[DFT-HSE06] RbCoF3 (Pm-3m): length of lattice vector a = 4.144 angstrom [lab value: a = 4.13 Å]
[DFT-HSE06] K2Li2HfSe4 (C2/m): length of lattice vector a = 14.98 angstrom, unit-cell parameter b = 4.032 angstrom, c-axis length = 7.738 angstrom, theoretical density = 4.443 g cm⁻³, average nearest-neighbour interatomic distance = 2.689 angstrom, β (conventional cell) = 110.3 deg
[DFT-HSE06] Sr6S5Se (C2/m), (001)-plane biaxial strain: +2.25%: length of lattice vector a = 7.609 angstrom, unit-cell parameter b = 13.18 angstrom, c-axis length = 7.346 angstrom, theoretical density = 3.675 g cm⁻³, average nearest-neighbour interatomic distance = 3.035 angstrom, minimum first-shell coordination distance d_min of Se = 3.111 angstrom
[DFT-r2SCAN] CuGe2P3 (Cc), Bi_Ge center (site 1 of 2), 1/12 substitution: length of lattice vector a = 6.584 angstrom, unit-cell parameter b = 11.44 angstrom, c-axis length = 6.608 angstrom, ⟨dNN⟩ (dopant site, 4-fold coordination) = 2.654 angstrom, relative variation of the volume per atom = 2.709 %
[DFT-r2SCAN] alpha-Ge3N4, vanadium incorporated on the germanium sublattice (site 2 of 2), 1/12 substitution: length of lattice vector a = 8.245 angstrom, c-axis length = 5.955 angstrom, ⟨dNN⟩ (dopant site, 4-fold coordination) = 1.858 angstrom, relative variation of the volume per atom = 0.835 %
[DFT-PBEsol] CeSn (I41/amd): length of lattice vector a = 4.515 angstrom, c-axis length = 10.34 angstrom, theoretical density = 8.158 g cm⁻³, average nearest-neighbour interatomic distance = 3.192 angstrom, shortest distance between tin and a neighbouring atom = 3.192 angstrom
[DFT-PBEsol] AlN (F-43m), Ru_Al center, Ru doping level: 3.7%: length of lattice vector a = 4.389 angstrom, ⟨dNN⟩ (dopant site, 4-fold coordination) = 2.003 angstrom, relative variation of the volume per atom = 0.755 %
[DFT-r2SCAN] Ag2SnSbTe4 (P2/m), Bi_Sb center, 1/4 substitution: length of lattice vector a = 7.419 angstrom, unit-cell parameter b = 4.316 angstrom, c-axis length = 7.489 angstrom, ⟨dNN⟩ (dopant site, 6-fold coordination) = 3.134 angstrom, relative variation of the volume per atom = 0.574 %
[DFT-r2SCAN] La3AlO (Pm-3m): length of lattice vector a = 5.036 angstrom [lab value: a = 5.032 Å (X-ray powder diffraction)]
[HSE06+D3] AsOF (Cc): length of lattice vector a = 4.621 angstrom, unit-cell parameter b = 9.848 angstrom, c-axis length = 4.590 angstrom, theoretical density = 3.498 g cm⁻³, average nearest-neighbour interatomic distance = 1.773 angstrom, β (conventional cell) = 92.24 deg
[DFT-PBEsol] Fe3Si (Fm-3m), Pt_Fe center (next to 4 Fe and 4 Si), 1/24 substitution: length of lattice vector a = 5.564 angstrom, ⟨dNN⟩ (dopant site, 8-fold coordination) = 2.499 angstrom, relative variation of the volume per atom = 1.958 %
[DFT-r2SCAN] Pb5S2SeTe2 (I4mm), +3% biaxial strain in the (110) plane: length of lattice vector a = 4.471 angstrom, c-axis length = 33.01 angstrom, theoretical density = 7.224 g cm⁻³, average nearest-neighbour interatomic distance = 2.924 angstrom, minimum first-shell coordination distance d_min of Te = 3.095 angstrom, first-shell Te bond distance (max.) = 3.802 angstrom
[DFT-r2SCAN] HfTiMoCo (F-43m), Fe_Co center, 1/8 substitution: length of lattice vector a = 6.293 angstrom, ⟨dNN⟩ (dopant site, 8-fold coordination) = 2.775 angstrom, relative variation of the volume per atom = 1.109 %
[DFT-r2SCAN] PbSe2 (I4/mcm): length of lattice vector a = 6.479 angstrom, c-axis length = 7.798 angstrom [lab value: a = 6.427, c = 7.703 Å (powder X-ray diffraction)]
[DFT-r2SCAN] In2Ga2As3Sb (P3m1), at 1.5 GPa: length of lattice vector a = 4.190 angstrom, c-axis length = 13.96 angstrom, theoretical density = 5.601 g cm⁻³, average nearest-neighbour interatomic distance = 2.535 angstrom, minimum first-shell coordination distance d_min of In = 2.594 angstrom, first-shell In bond distance (max.) = 2.793 angstrom
[DFT-HSE06] KBrF6 (R-3m): length of lattice vector a = 7.690 angstrom, c-axis length = 7.497 angstrom, theoretical density = 3.022 g cm⁻³, average nearest-neighbour interatomic distance = 1.998 angstrom
[DFT-PBEsol] FeIr2Co (Pmmn): length of lattice vector a = 4.157 angstrom, unit-cell parameter b = 5.310 angstrom, c-axis length = 4.431 angstrom, theoretical density = 16.95 g cm⁻³, average nearest-neighbour interatomic distance = 2.533 angstrom, minimum first-shell coordination distance d_min of Fe = 2.533 angstrom
[DFT-PBEsol] CoFe (P-6m2): length of lattice vector a = 2.422 angstrom, c-axis length = 3.867 angstrom, theoretical density = 9.706 g cm⁻³, average nearest-neighbour interatomic distance = 2.386 angstrom, mean interatomic distance between iron and its 12 nearest neighbouring atoms = 2.404 angstrom [lab value: CoFe (phase not stated): density 8031 kg/m³]
[DFT-r2SCAN] Pd9AgBi2 (P4/mmm), pressure: 8 GPa: length of lattice vector a = 3.994 angstrom, c-axis length = 11.92 angstrom, theoretical density = 12.96 g cm⁻³, average nearest-neighbour interatomic distance = 2.783 angstrom, minimum first-shell coordination distance d_min of Bi = 2.780 angstrom, first-shell Bi bond distance (max.) = 2.903 angstrom
[DFT-r2SCAN] LiC12, two-dimensional crystal: length of lattice vector a = 4.283 angstrom, average nearest-neighbour interatomic distance = 1.498 angstrom, distance between the outermost atomic planes = 3.740 angstrom
[r2SCAN+D3(BJ)] BaPbI (R-3m): length of lattice vector a = 4.959 angstrom, c-axis length = 36.97 angstrom, theoretical density = 5.966 g cm⁻³, average nearest-neighbour interatomic distance = 3.317 angstrom
[DFT-r2SCAN] GaAl2P3 (I-4m2), (001)-plane biaxial strain: -2%: length of lattice vector a = 3.789 angstrom, c-axis length = 16.69 angstrom, theoretical density = 3.003 g cm⁻³, average nearest-neighbour interatomic distance = 2.349 angstrom, minimum first-shell coordination distance d_min of Ga = 2.348 angstrom, first-shell Ga bond distance (max.) = 2.348 angstrom
[r2SCAN+rVV10] HfNbS4 (P-3m1), uniaxial [1-100] strain of +1.6%: length of lattice vector a = 3.549 angstrom, c-axis length = 23.46 angstrom, theoretical density = 5.235 g cm⁻³, average nearest-neighbour interatomic distance = 2.510 angstrom, minimum first-shell coordination distance d_min of Hf = 2.516 angstrom, first-shell Hf bond distance (max.) = 2.529 angstrom
[DFT-r2SCAN] ordered Hg0.4Zn0.6S0.6Se0.4 (R3m): length of lattice vector a = 3.991 angstrom, c-axis length = 50.40 angstrom
[DFT-r2SCAN] ZrSiS (P4/nmm): length of lattice vector a = 3.544 angstrom, c-axis length = 8.176 angstrom, theoretical density = 4.897 g cm⁻³, average nearest-neighbour interatomic distance = 2.610 angstrom, mean interatomic distance between sulfur and its 5 nearest neighbouring atoms = 2.710 angstrom [lab value: a = 3.546, c = 8.055 Å (tetragonal layered), density 4.91 g/cm³ (tetragonal, directly measured density)]
[PBE+D3] NaInTe2 (I4/mcm): length of lattice vector a = 8.163 angstrom, c-axis length = 7.144 angstrom [lab value: a = 8.33 Å]
[DFT-PBEsol] beta-Co: length of lattice vector a = 3.467 angstrom, theoretical density = 9.394 g cm⁻³, average nearest-neighbour interatomic distance = 2.451 angstrom, mean interatomic distance between cobalt and its 12 nearest neighbouring atoms = 2.451 angstrom [lab value: a = 3.54 Å (fcc, 298 K), density 8.7 g/cm³ (α, fcc, high-temperature phase)]
[DFT-r2SCAN] NiAl2O4 spinel, Co_Ni center, Co doping level: 12.5%: length of lattice vector a = 8.075 angstrom, ⟨dNN⟩ (dopant site, 4-fold coordination) = 1.963 angstrom, relative variation of the volume per atom = 0.360 %
[DFT-r2SCAN] Pb2CdSnSe4 (R-3m): length of lattice vector a = 4.253 angstrom, c-axis length = 41.69 angstrom, theoretical density = 7.334 g cm⁻³, average nearest-neighbour interatomic distance = 2.976 angstrom
[r2SCAN0] LiCrGe2O6 (P21/c): length of lattice vector a = 9.459 angstrom, unit-cell parameter b = 8.695 angstrom, c-axis length = 5.319 angstrom, β = 103.00 deg [lab value: a = 9.792, b = 8.715, c = 5.335 Å (monoclinic pyroxene, low-temperature, 2 K, neutron powder diffraction, on the paper's own axes)]
[DFT-r2SCAN] AlBN2 (P-4m2), pressure: 7.5 GPa: length of lattice vector a = 2.775 angstrom, c-axis length = 4.082 angstrom, theoretical density = 3.475 g cm⁻³, average nearest-neighbour interatomic distance = 1.680 angstrom, minimum first-shell coordination distance d_min of B = 1.633 angstrom, first-shell B bond distance (max.) = 1.633 angstrom
[optB86b-vdW] Ruddlesden–Popper Sr3Ti2O7: length of lattice vector a = 3.903 angstrom, c-axis length = 20.345 angstrom [lab value: a = 3.899, c = 20.31 Å (X-ray and neutron powder diffraction)]